Simulation summary

[DFT-r2SCAN] Zr2Nb3Fe (R-3m): bulk elastic modulus = 142 GPa
[r2SCAN+rVV10] P63/mmc Ti2GaC(0001) on R-3c InF3(0001) (remark: this method failed a lab check: work of separation): work per unit area to separate the interface into two free surfaces = 5.50 J/m²
[PBEsol+DMFT] orthorhombic Hf4Ti2Si3Ge (#38): maximum long-time d-shell magnetic moment in the paramagnetic phase = 0.338 μ_B, largest instantaneous d-shell magnetic moment = 1.644 μ_B, ratio of the quasiparticle effective mass to the band mass = 1.169
[DFT-r2SCAN] Zn2GeVAs4 (I-42m) (remark: not the ground state): near-Fermi-level density of states (DOS, window half-width ≈ 0.2 eV) = 0.140 states/eV per atom, DOS spin polarization near EF = 82.30 %, largest local magnetic moment (spin contribution) = 1.251 μ_B
[DFT-r2SCAN] orthorhombic ordered Mg0.25Cd0.75O (#47): root-mean-square displacement of Mg along one axis at 298 K = 0.098 Å, root-mean-square displacement of Cd along one axis at 298 K = 0.074 Å, root-mean-square displacement of O along one axis at 298 K = 0.092 Å
[DFT-r2SCAN] 4H-SiC, pair made of a substitutional aluminum impurity at the silicon site and a silicon vacancy defect (AlSi–VSi) (remark: Al_Si–v_Si(-4) may not be converged; Al_Si–v_Si can rearrange into a lower defect; v_Si can rearrange into a lower defect): pairing energy (Al(Si)^{1-} + Vac(Si)^{3-} ⇌ (Al(Si)–Vac(Si))^{4-}, positive = bound) = -1.18 eV
[DFT-HSE06] monoclinic LaAg5Zn7 (#5), neutral silver vacancy defect (VAg) (site 1 of 3), 26-atom supercell, elemental reference states (remark: doubtful: it includes the strain energy of another functional's geometry): formation enthalpy = 0.12 eV
[r2SCAN+rVV10] C6H14O2S2 (P-1): elastic tensor component C11 = 28.8 GPa, elastic tensor component C12 = 6.5 GPa, elastic tensor component C13 = 4.9 GPa, elastic tensor component C22 = 26.0 GPa, elastic tensor component C23 = 16.3 GPa, elastic tensor component C33 = 17.8 GPa
[DFT-r2SCAN] rhombohedral BP (#166), 300 K: lattice thermal conductivity = 360 W m-1 K-1, isotope-pure lattice thermal conductivity (LTC) = 400 W m-1 K-1, κL at 100 nm grain size = 94 W m-1 K-1, lattice thermal diffusivity = 170 mm²/s, volumetric heat capacity at constant volume = 2.10 MJ/(m³ K), mode-heat-capacity-weighted average anharmonic linewidth as a percentage of frequency = 0.13; vs measured: BP (F-43m): thermal conductivity = 350 W/(m K) (300 K)
[r2SCAN+rVV10] Ta2RhS6 (C2/m): plasma frequency ωp = 2.43 eV, Fermi-surface rms average of vF = 4.52 ×10⁵ m/s, ρ0λ product = 38.5 ×10⁻¹⁶ Ω m², lowest free-carrier plasma energy = 0.32 eV, largest principal plasma frequency = 4.04 eV, product of bulk resistivity and mean free path (ρ0λ) along the optimal axis = 14.4 ×10⁻¹⁶ Ω m²
[r2SCAN+rVV10] amorphous B60Li25Si15 oxide (remark: a learned potential made the glass): high-frequency relative permittivity (ε∞) = 2.31, static permittivity εs = 4.82
[DFT-r2SCAN] tetragonal Ca2Pd5Zn2In (#127): L* = 78, CIELAB a* = 8, CIE b* = -1, chroma C* = 8
[DFT-HSE06] monoclinic Sr3TaO6 (#14): calculated bandgap energy = 0.35 eV
[DFT-r2SCAN] monoclinic BaBeSiO4 (#8): elastic tensor component C46 = -19.0 GPa
[DFT-HSE06] zircon (ZrSiO4), pair made of a substitutional lanthanum impurity at the zirconium site and a substitutional yttrium impurity at the zirconium site (LaZr–YZr): M_tot (q = 0) = 2 μ_B, M_tot (q = -1) = 1 μ_B, M_tot (q = -2) = 0 μ_B
[r2SCAN+rVV10] tetragonal Fr2EuBr4 (#139): energy separation between the spin-up and spin-down valence band maxima = 3.78 eV, conduction band edge splitting ΔEc between spin channels = 0.05 eV